## In2AlSb2As (space group I-4m2, no. 119)
DFT (PBEsol) results
softest optical mode frequency at q = 0 (negative if unstable): 45.08 cm^-1
coefficient of linear expansion at 300 K averaged over the three principal axes: 4.766 ppm/°C
average Grüneisen parameter at 300 K: 0.560
isobaric heat capacity at 300 K: 142.02 J/(mol K)
S at 298.15 K: 234.48 J/(mol K)

## LaPb3 (space group Pm-3m, no. 221)
PET-OMAD-S (machine-learned potential) results
softest optical mode frequency at q = 0 (negative if unstable): 50.79 cm^-1
coefficient of linear expansion at 300 K averaged over the three principal axes: 25.41 ppm/°C
average Grüneisen parameter at 300 K: 2.437
isobaric heat capacity at 300 K: 104.52 J/(mol K)
S at 298.15 K: 230.28 J/(mol K)
observed: linear thermal expansion coefficient 17.7 10⁻⁶/K (298 K, thermal expansion measured between 77 and 900 K)

## TlYS2 (space group R-3m, no. 166)
PET-OMAD-S (machine-learned potential) results
softest optical mode frequency at q = 0 (negative if unstable): 48.36 cm^-1
coefficient of linear expansion at 300 K averaged over the three principal axes: 22.27 ppm/°C
in-plane (⊥ c) coefficient of linear thermal expansion at 300 K: 7.777 ppm/°C
linear thermal expansion coefficient parallel to the c axis at 300 K: 51.26 ppm/°C
average Grüneisen parameter at 300 K: 2.126
isobaric heat capacity at 300 K: 98.60 J/(mol K)

## WC-type molybdenum monocarbide (MoC)
DFT (PBEsol) results
softest optical mode frequency at q = 0 (negative if unstable): 546.3 cm^-1
coefficient of linear expansion at 300 K averaged over the three principal axes: 3.746 ppm/°C
in-plane (⊥ c) coefficient of linear thermal expansion at 300 K: 3.905 ppm/°C
linear thermal expansion coefficient parallel to the c axis at 300 K: 3.428 ppm/°C
average Grüneisen parameter at 300 K: 1.472
isobaric heat capacity at 300 K: 34.82 J/(mol K)
observed: MoC (phase not stated): linear thermal expansion coefficient 5.67 10⁻⁶/K (298 to 1273 K), linear thermal expansion coefficient 5.95 10⁻⁶/K (273 to 1073 K), linear thermal expansion coefficient 5.7 10⁻⁶/K (293 to 1273 K), heat capacity 8.99 cal/(mol K) (298 K)

## TiS (titanium monosulfide) (space group P-6m2, no. 187)
PET-OMAD-S (machine-learned potential) results
softest optical mode frequency at q = 0 (negative if unstable): 359.3 cm^-1
coefficient of linear expansion at 300 K averaged over the three principal axes: 8.714 ppm/°C
in-plane (⊥ c) coefficient of linear thermal expansion at 300 K: 9.192 ppm/°C
linear thermal expansion coefficient parallel to the c axis at 300 K: 7.758 ppm/°C
average Grüneisen parameter at 300 K: 1.486
isobaric heat capacity at 300 K: 42.84 J/(mol K)
observed: TiS (P63/mmc): heat capacity 48.1 J/(mol K) (298.15 K)

## SnSi2 (space group P3m1, no. 156)
DFT (PBEsol) results
softest optical mode frequency at q = 0 (negative if unstable): 47.82 cm^-1
coefficient of linear expansion at 300 K averaged over the three principal axes: 3.474 ppm/°C
in-plane (⊥ c) coefficient of linear thermal expansion at 300 K: 3.483 ppm/°C
linear thermal expansion coefficient parallel to the c axis at 300 K: 3.456 ppm/°C
average Grüneisen parameter at 300 K: 0.489
isobaric heat capacity at 300 K: 65.31 J/(mol K)

## GaAl2PN2 (space group Cm, no. 8)
PET-OMAD-S (machine-learned potential) results
softest optical mode frequency at q = 0 (negative if unstable): 164.2 cm^-1
coefficient of linear expansion at 300 K averaged over the three principal axes: 4.200 ppm/°C
average Grüneisen parameter at 300 K: 0.749
isobaric heat capacity at 300 K: 110.70 J/(mol K)
S at 298.15 K: 99.66 J/(mol K)

## Li2PtIn (space group F-43m, no. 216)
DFT (PBEsol) results
softest optical mode frequency at q = 0 (negative if unstable): 137.2 cm^-1
coefficient of linear expansion at 300 K averaged over the three principal axes: 15.11 ppm/°C
average Grüneisen parameter at 300 K: 1.548
isobaric heat capacity at 300 K: 92.36 J/(mol K)
S at 298.15 K: 127.28 J/(mol K)

## LiRhAl2 (space group Fm-3m, no. 225)
PET-OMAD-S (machine-learned potential) results
softest optical mode frequency at q = 0 (negative if unstable): 209.9 cm^-1
coefficient of linear expansion at 300 K averaged over the three principal axes: 12.38 ppm/°C
average Grüneisen parameter at 300 K: 1.617
isobaric heat capacity at 300 K: 87.36 J/(mol K)
S at 298.15 K: 94.44 J/(mol K)

## Ni2ZrSi2 (space group I4/mmm)
DFT (PBEsol) results
softest optical mode frequency at q = 0 (negative if unstable): 171.6 cm^-1
coefficient of linear expansion at 300 K averaged over the three principal axes: 8.516 ppm/°C
average Grüneisen parameter at 300 K: 1.729
isobaric heat capacity at 300 K: 111.60 J/(mol K)
S at 298.15 K: 124.25 J/(mol K)

## alpha-magnesium (Mg)
DFT (PBEsol) results
softest optical mode frequency at q = 0 (negative if unstable): 127.7 cm^-1
coefficient of linear expansion at 300 K averaged over the three principal axes: 22.84 ppm/°C
in-plane (⊥ c) coefficient of linear thermal expansion at 300 K: 21.02 ppm/°C
linear thermal expansion coefficient parallel to the c axis at 300 K: 26.48 ppm/°C
average Grüneisen parameter at 300 K: 1.485
isobaric heat capacity at 300 K: 24.48 J/(mol K)
observed: linear thermal expansion coefficient 25.2 10⁻⁶/K (hcp, polycrystal, 293 K), linear thermal expansion coefficient 26.1 10⁻⁶/K (hcp, single crystal, in the basal plane, 293 to 373 K, direct dilatometry), linear thermal expansion coefficient 25.7 10⁻⁶/K (along c, 298 K), Grüneisen parameter 1.46 (at normal volume (V/V0 = 1)), heat capacity 25.3 J/(mol K) (273 to 373 K)

## ZrRuNiSi2 (space group I-4m2, no. 119)
PET-OMAD-S (machine-learned potential) results
softest optical mode frequency at q = 0 (negative if unstable): 141.1 cm^-1
coefficient of linear expansion at 300 K averaged over the three principal axes: 8.524 ppm/°C
average Grüneisen parameter at 300 K: 1.831
isobaric heat capacity at 300 K: 110.10 J/(mol K)
S at 298.15 K: 128.20 J/(mol K)

## NiCuAl2 (space group R3m)
DFT (PBEsol) results
softest optical mode frequency at q = 0 (negative if unstable): 101.2 cm^-1
coefficient of linear expansion at 300 K averaged over the three principal axes: 16.17 ppm/°C
average Grüneisen parameter at 300 K: 2.057
isobaric heat capacity at 300 K: 94.68 J/(mol K)
S at 298.15 K: 114.68 J/(mol K)

## fluorite-type copper dialuminide (CuAl2) (space group Fm-3m, no. 225)
PET-OMAD-S (machine-learned potential) results
softest optical mode frequency at q = 0 (negative if unstable): 260.1 cm^-1
coefficient of linear expansion at 300 K averaged over the three principal axes: 12.38 ppm/°C
average Grüneisen parameter at 300 K: 1.543
isobaric heat capacity at 300 K: 68.58 J/(mol K)
S at 298.15 K: 76.80 J/(mol K)
observed: CuAl2 (I4/mcm): linear thermal expansion coefficient 16.1 10⁻⁶/K, heat capacity 73.56 J/(mol K) (290 to 373 K, mean over 17-100 C)

## hexagonal close-packed lutetium (Lu), under 0.5 GPa
PET-OMAD-S (machine-learned potential) results
softest optical mode frequency at q = 0 (negative if unstable): 66.16 cm^-1
coefficient of linear expansion at 300 K averaged over the three principal axes: 9.533 ppm/°C
in-plane (⊥ c) coefficient of linear thermal expansion at 300 K: 7.940 ppm/°C
linear thermal expansion coefficient parallel to the c axis at 300 K: 12.72 ppm/°C
average Grüneisen parameter at 300 K: 0.925
isobaric heat capacity at 300 K: 24.78 J/(mol K)
observed: Lu (A3 (hP2), P63/mmc) at ambient pressure: linear thermal expansion coefficient 4.8 10⁻⁶/K (single crystal, in the basal plane, 297 K), linear thermal expansion coefficient 20 10⁻⁶/K (single crystal, along c, 297 K); Lu (hcp, P63/mmc) at ambient pressure: Grüneisen parameter 1.15, heat capacity 27.1 J/(mol K) (293 K); Lu (hexagonal, P63/mmc) at ambient pressure: linear thermal expansion coefficient 9.9 10⁻⁶/K

## pyrite-type palladium diantimonide (PdSb2)
DFT (PBEsol) results
softest optical mode frequency at q = 0 (negative if unstable): 61.18 cm^-1
coefficient of linear expansion at 300 K averaged over the three principal axes: 9.902 ppm/°C
average Grüneisen parameter at 300 K: 1.714
isobaric heat capacity at 300 K: 73.77 J/(mol K)
S at 298.15 K: 115.68 J/(mol K)

## Ge3C (space group P-4m2, no. 115)
PET-OMAD-S (machine-learned potential) results
softest optical mode frequency at q = 0 (negative if unstable): 118.4 cm^-1
coefficient of linear expansion at 300 K averaged over the three principal axes: 7.886 ppm/°C
average Grüneisen parameter at 300 K: 1.183
isobaric heat capacity at 300 K: 84.16 J/(mol K)
S at 298.15 K: 96.68 J/(mol K)

## D022 titanium trialuminide (TiAl3)
PET-OMAD-S (machine-learned potential) results
softest optical mode frequency at q = 0 (negative if unstable): 200.6 cm^-1
coefficient of linear expansion at 300 K averaged over the three principal axes: 13.37 ppm/°C
in-plane (⊥ c) coefficient of linear thermal expansion at 300 K: 12.30 ppm/°C
linear thermal expansion coefficient parallel to the c axis at 300 K: 15.51 ppm/°C
average Grüneisen parameter at 300 K: 1.714
isobaric heat capacity at 300 K: 90.00 J/(mol K)
observed: linear thermal expansion coefficient 10.65 10⁻⁶/K (293 to 1143 K), heat capacity 98.38 J/(mol K) (298 K)

## AlB2-type scandium diboride (ScB2) (space group P6/mmm, no. 191), under 20 GPa
DFT (PBEsol) results
softest optical mode frequency at q = 0 (negative if unstable): 480.1 cm^-1
coefficient of linear expansion at 300 K averaged over the three principal axes: 3.746 ppm/°C
in-plane (⊥ c) coefficient of linear thermal expansion at 300 K: 2.645 ppm/°C
linear thermal expansion coefficient parallel to the c axis at 300 K: 5.949 ppm/°C
average Grüneisen parameter at 300 K: 1.119
isobaric heat capacity at 300 K: 44.97 J/(mol K)
observed: ScB2 (AlB2 type, P6/mmm) at ambient pressure: linear thermal expansion coefficient 7.6 10⁻⁶/K (along c, 293 to 873 K, X-ray diffraction); ScB2 (P6/mmm) at ambient pressure: linear thermal expansion coefficient 7.1 10⁻⁶/K (293 to 873 K, average over directions)

## defect chalcopyrite mercury gallium telluride (HgGa2Te4) (space group I-4, no. 82)
DFT (PBEsol) results
softest optical mode frequency at q = 0 (negative if unstable): 42.22 cm^-1
coefficient of linear expansion at 300 K averaged over the three principal axes: 9.119 ppm/°C
average Grüneisen parameter at 300 K: 0.657
isobaric heat capacity at 300 K: 170.10 J/(mol K)
S at 298.15 K: 317.66 J/(mol K)

## scheelite-type barium molybdate (BaMoO4)
PET-OMAD-S (machine-learned potential) results
softest optical mode frequency at q = 0 (negative if unstable): 74.23 cm^-1
coefficient of linear expansion at 300 K averaged over the three principal axes: 14.08 ppm/°C
average Grüneisen parameter at 300 K: 1.271
isobaric heat capacity at 300 K: 119.16 J/(mol K)
S at 298.15 K: 153.54 J/(mol K)
observed: linear thermal expansion coefficient 8.53 10⁻⁶/K (powder, 298 to 1273 K, high-temperature X-ray diffraction), heat capacity 118.4 J/(mol K) (298.15 K, low-temperature calorimetry), standard entropy 152.7 J/(mol K) (298.15 K, low-temperature calorimetry)

## LiGa3 (space group Pm-3m)
PET-OMAD-S (machine-learned potential) results
softest optical mode frequency at q = 0 (negative if unstable): 90.97 cm^-1
coefficient of linear expansion at 300 K averaged over the three principal axes: 37.62 ppm/°C
average Grüneisen parameter at 300 K: 2.977
isobaric heat capacity at 300 K: 103.76 J/(mol K)
S at 298.15 K: 153.72 J/(mol K)

## InSc2N3 (space group P3m1)
DFT (PBEsol) results
softest optical mode frequency at q = 0 (negative if unstable): 83.52 cm^-1
coefficient of linear expansion at 300 K averaged over the three principal axes: 3.348 ppm/°C
average Grüneisen parameter at 300 K: 0.671
isobaric heat capacity at 300 K: 114.18 J/(mol K)
S at 298.15 K: 112.92 J/(mol K)

## zircon-type lutetium arsenate (LuAsO4)
DFT (PBEsol) results
softest optical mode frequency at q = 0 (negative if unstable): 85.47 cm^-1
coefficient of linear expansion at 300 K averaged over the three principal axes: 3.823 ppm/°C
average Grüneisen parameter at 300 K: 0.669
isobaric heat capacity at 300 K: 111.90 J/(mol K)
S at 298.15 K: 120.66 J/(mol K)